{"formula": "monoclinic MgAl2GeO6", "sg": "C2/c", "xc": "HSE06", "theoretical lowest direct bandgap [eV]": 4.586}
{"formula": "monoclinic MgCd2PClI2", "sg": "Pm", "case": "constrained to the MgCd2AsClI2 lattice", "xc": "HSE06", "theoretical lowest direct bandgap [eV]": 2.432}
{"formula": "beta-cristobalite-type GeO2", "sg": "I-42d", "case": "+3% biaxial strain in (001), no Poisson relaxation", "xc": "HSE06", "theoretical lowest direct bandgap [eV]": 5.828, "experiment": "unstrained GeO2 (rutile, P42/mnm): band gap = 4.68 eV (10 K, optical absorption)"}
{"formula": "tetragonal K2SeI4", "sg": "I4/mmm", "case": "+2.25% [001]/[110] shear strain", "xc": "DD-r2SCANH", "theoretical lowest direct bandgap [eV]": 3.217}
{"formula": "tetragonal Rb2Cu2TiS4", "sg": "P4_2/mcm", "case": "+1% isotropic strain within the (001) plane", "xc": "HSE06", "theoretical lowest direct bandgap [eV]": 3.010}
{"formula": "monoclinic Rb2CaThO4", "sg": "P2/m", "xc": "optB88-vdW", "theoretical lowest direct bandgap [eV]": 3.332}
{"formula": "trigonal As", "sg": "P-3m1", "case": "2D sheet, 2-layer slab", "xc": "r2SCAN+D3(BJ)", "theoretical lowest direct bandgap [eV]": 1.903, "experiment": "bulk As (Cmce): band gap = 0.29 eV (quoted from a scanning tunnelling study)"}
{"formula": "Ca3AsIBr2", "sg": "P4/mmm", "xc": "r2SCAN+D3(BJ)+SOC", "theoretical lowest direct bandgap [eV]": 1.643}
{"formula": "monoclinic TeSe2", "sg": "C2", "xc": "DD-r2SCANH", "theoretical lowest direct bandgap [eV]": 1.174}
{"formula": "tetragonal Na2BaSiSe4", "sg": "I-42m", "xc": "HSE12s", "theoretical lowest direct bandgap [eV]": 3.160, "directionally averaged hole effective mass (harmonic mean) [m_e]": 0.965}
{"formula": "delafossite ScCuO2", "sg": "R-3m", "case": "-1.6% axial strain in the [1-100] direction", "xc": "r2SCAN+D3(BJ)-ATM", "theoretical lowest direct bandgap [eV]": 2.439, "experiment": "unstrained ScCuO2 (3-layer polytype, R-3m): optical gap = 3.88 eV (powder, UV-vis absorption spectra)"}
{"formula": "tetragonal ordered In0.4Al0.6As", "sg": "I-4m2", "case": "pressure: 4 GPa", "xc": "LDA+SOC", "theoretical lowest direct bandgap [eV]": 0.924}
{"formula": "orthorhombic SrPb4Se5", "sg": "Immm", "case": "constrained to the SrSn4Se5 lattice", "xc": "OFR2", "theoretical lowest direct bandgap [eV]": 0.976}
{"formula": "orthorhombic SbPOCl8", "sg": "Pnma", "xc": "r2SCAN+rVV10", "theoretical lowest direct bandgap [eV]": 2.337}
{"formula": "triclinic C8H16N2O8S2", "sg": "P-1", "case": "-0.5% axial strain in the [001] direction", "xc": "HISS", "theoretical lowest direct bandgap [eV]": 5.451}
{"formula": "tetragonal Cs2OsO2Cl4(100) slab", "sg": "I4/mmm", "case": "10.8 Å thick layer", "xc": "HISS", "theoretical lowest direct bandgap [eV]": 3.857}